The first ionization potential of Tl is 6.11 eV.

For Re, the first ionization potential is 7.83 eV.

In the gas phase, H has a first ionization potential of 13.60 eV as a free atom.

The measured first ionization potential of He is 24.59 eV.

The first ionization potential of Cs is 3.89 eV.

The measured first ionization potential of Zn is 9.39 eV.